compound & space group & case & observed & method & remark & result \\
\hline
Zn₁₅Ag₂La₂ & R-3m & - & - & DFT (r2SCAN) & - & 3d orbital population per Zn atom (occupied states) 10; DOS-weighted average of E − EF over occupied Zn 3d states -7.58 eV \\
AcBaSbTe & R3m & - & - & r²SCAN+rVV10 & - & m*_DOS (electrons) 0.84 m_0; conduction-band effective DOS at 300 K 1.9e+19 cm^-3; energy difference between the first and second conduction bands 2.28 eV; hole effective mass mh* 0.58 m_0; hole DOS mass mdh 0.96 m_0; valence-band effective DOS at 300 K 2.4e+19 cm^-3 \\
Al(111) (Fm-3m) on CdP₂(110) (Pna2₁), lattice match 3 & - & - & - & r²SCAN+rVV10 & this method failed a lab check: work of separation & work of separation W_sep 0.878 J/m² \\
K2NiPuO6 & I4/mmm & - & - & r²SCAN+U & - & m(Ni) 1.12 Bohr magnetons; m(Pu) 1.30 Bohr magnetons \\
PbIn₄Sr₃ & Cmcm & - & - & r²SCAN+SOC & The undoped crystal's own electrons and holes change the coefficient by 10 μV/K or more up to 10²⁰ per cm³ at 300 K, up to 10²¹ at 600 K and up to 10²¹ at 900 K, and the second set's often at heavier doping and lower temperature too. Those values hang on the overlap, and on giving electrons and holes the same relaxation time. r2SCAN can close a real gap. HSE06 gives these bands no gap & undoped Seebeck coefficient at 300 K 2 μV/K; undoped Seebeck coefficient at 600 K 3 μV/K; undoped Seebeck coefficient at 900 K 5 μV/K \\
TaPtTe5 & Cmcm & - & - & r²SCAN+SOC & The undoped crystal's own electrons and holes change the coefficient by 10 μV/K or more up to 10²¹ per cm³ at 300 K, up to 10²¹ at 600 K and up to 10²¹ at 900 K, and the second set's often at heavier doping and lower temperature too. Those values, of which some even have their sign reversed, hang on the overlap, and on giving electrons and holes the same relaxation time. r2SCAN can close a real gap & undoped Seebeck coefficient at 300 K 4 μV/K; undoped Seebeck coefficient at 600 K 7 μV/K; undoped Seebeck coefficient at 900 K 9 μV/K \\
C₈H₁₈N₂NiP₂S₂ & P2₁/c & - & - & r²SCAN+rVV10 & - & formation energy -0.16 eV atom⁻¹ \\
Sn₃GaPt₄La₂ & P-4m2 & - & - & DFT (r2SCAN) & - & Fermi-level density of states 0.50 per eV per atom \\
SI₂O₆ & C2/c & - & - & hybrid DFT (HSE06) & - & calculated band gap 3.08 eV \\
NbDySrBaO₆ & P-1 & - & - & DFT (r2SCAN) & - & shortest Nb–O bond length 1.99 angstrom; shortest Dy–O bond length 2.23 angstrom; shortest Sr–O bond length 2.58 angstrom; shortest Ba–O bond length 2.74 angstrom \\
monolayer HfSe2 on TaSe2 & - & - & - & r²SCAN+rVV10 with HSE06 band edges & this method failed a lab check: a barrier's change between two contacts, against spectra & n-type SBH 0.781 eV; p-type SBH 0.355 eV \\
Rb₂SeCl₄IBr & I4mm & +0.75% shear strain between [100] and [001] & - & r²SCAN+D3(BJ)-ATM & - & mean electronic dielectric constant ε∞ 3.837; long-wavelength refractive index n∞ averaged over polarisation directions 1.959 \\
Sn₂Al₃PtMg₃ & P-62m & - & - & DFT (r2SCAN) & - & bare intraband plasma frequency ħω_p 4.44 eV; smallest principal Drude plasma energy ħω_p 3.33 eV; ħω of the lowest plasmon 14.99 eV; solar absorptance of an opaque sample 40 %; luminous transmittance of a 10 nm thick film 11 %; spectral width of the indefinite-permittivity range 0.12 eV \\
Bi₂Ge₂S₅ & P-3m1 & - & - & r²SCAN+SOC & The undoped crystal's own electrons and holes change the coefficient by 10 μV/K or more up to 10¹⁹ per cm³ at 600 K and up to 10²⁰ at 900 K, and the second set's often at heavier doping and lower temperature too. Those values hang on the gap, and on giving electrons and holes the same relaxation time. r2SCAN usually makes a gap too narrow. HSE06 gives these bands a gap of 0.62 eV & intrinsic electron or hole concentration at 300 K 9.5e+15 cm^-3; intrinsic electron or hole concentration at 600 K 1.7e+18 cm^-3; intrinsic electron or hole concentration at 900 K 1.3e+19 cm^-3 \\
RbC₂O₂ & C2/m & - & - & DFT (r2SCAN) & - & high-frequency relative permittivity 2.60; lattice contribution to the static dielectric constant 2.90; real part of the refractive index 1.61; birefringence 0.299; sub-bandgap reflectance 0.055; clamped-ion polarisability 6.79 Å³ per formula unit \\
CsRbInGaO4 & I-4 & at 3 GPa & - & DFT-PBEsol & - & lowest q = 0 optical phonon frequency ν_opt (minus sign if imaginary) 77.93 cm-1; mean electronic dielectric constant ε∞ 3.722; long-wavelength refractive index n∞ averaged over polarisation directions 1.929; ne − no -0.048 \\
SrLaAu4 & Immm & - & - & DFT (r2SCAN) & - & maximum ρλ over the transport axes 20.0 ×10⁻¹⁶ Ω m² \\
CoVSi & Pnma & - & - & DFT (r2SCAN) & - & formation energy -0.55 eV atom⁻¹ \\
HoWB4 & Pbam & at 600 K & - & DFT (r2SCAN) & - & lattice contribution to the thermal conductivity parallel to a 15 W m⁻¹ K⁻¹; κL along b 13 W m⁻¹ K⁻¹; lattice thermal conductivity along the c axis 18 W m⁻¹ K⁻¹ \\
Pd₂As & Cmc2₁ & - & - & HSE06+SOC & - & undoped Seebeck coefficient at 300 K -6 μV/K; undoped Seebeck coefficient at 600 K -4 μV/K; undoped Seebeck coefficient at 900 K 0 μV/K \\
GaZnTi & P6₃/mmc & - & - & hybrid DFT (HSE06) & - & bulk modulus K 121 GPa \\
In2S3 & R-3c & (01-12) surface & - & DFT (r2SCAN) & on (01−12), C next to In, H to In and S & r2SCAN CH₄(g) dissociative chemisorption barrier 1.53 eV; dissociation barrier of adsorbed CH₄ (r2SCAN) 1.62 eV; r2SCAN TS energy for CH₄ dissociation relative to the gas-phase molecule and clean surface 1.53 eV \\
ZnAg₂SiO₄ & Pc & - & volume 12.98 Å³/atom (diffraction) & DFT (r2SCAN) & - & average volume per atom 13.0 Å³/atom \\
YSF & C2/m & - & - & r²SCAN shifted to the HSE06 gap & - & threshold energy for direct absorption of 1 per micrometer 4.46 eV; calculated absorption onset relative to the band gap 0.53 eV; threshold energy for direct absorption of 10 per micrometer 4.80 eV; α_direct at λ = 589 nm 0.00 per μm; η_max of an ideal 0.5 μm thick solar cell (direct transitions only) 0.0 % \\
chalcopyrite BeGeAs₂ & - & Ge_As center & - & r²SCAN with HSE06 band edges & - & number of unpaired electrons (q = 0) 1; number of unpaired electrons (q = -1) 0.00 \\
Al₅In₂As₄P₃ & R3m & at 1 GPa & - & DFT (r2SCAN) & - & me* 0.35 m_0 \\
TiCrPdO₆ & P4₂nm & - & - & r²SCAN+U & - & average volume per atom 10.2 Å³/atom \\
Ca₂CN₂F₂ & P-3m1 & free carriers (electrons) & - & r²SCAN+SOC & - & Seebeck coefficient α for a doping density of 1e+18/cm³ at 300 K -449 μV/K; Seebeck coefficient α for a doping density of 1e+19/cm³ at 300 K -255 μV/K; Seebeck coefficient α for a doping density of 1e+20/cm³ at 300 K -96 μV/K; Seebeck coefficient α for a doping density of 1e+21/cm³ at 300 K -20 μV/K \\
MgSi₂B₁₂ & Pnma & - & - & DFT (r2SCAN) & - & b-axis electron effective mass 0.49 m_0; a-axis electron effective mass 0.90 m_0; electron effective mass along [001] 1.1 m_0 \\
Al₈Fe₄La & I4/mmm & at 5 GPa & Al8Fe4La (tetragonal, I4/mmm) at ambient pressure: a = 8.9 Å & DFT (r2SCAN) & - & a-axis lattice constant 8.759 angstrom; c 4.944 angstrom; ρ_calc 5.062 g/cm^3; mean nearest-neighbour (NN) spacing 2.585 angstrom; ⟨dNN⟩ (La site, 20-fold coordination) 3.210 angstrom \\
Y5Rh4Ga & P4/mmm & - & - & DFT (r2SCAN) & metallic, and in good metals electrons carry most of the heat & bulk modulus divided by modulus of rigidity 2.92; longitudinal elastic wave velocity (vl) 4.48 km s⁻¹; transverse speed of sound 2.17 km s⁻¹; mean sound speed 2.44 km s⁻¹; θ_Debye 265 K; theoretical minimum κL 0.66 W m⁻¹ K⁻¹ \\
AlCu₂Ba & R-3m & +2.25% uniaxial strain along [0001], other dimensions held & - & DFT (LDA) & - & lowest q = 0 optical phonon frequency ν_opt (minus sign if imaginary) 57.55 cm-1 \\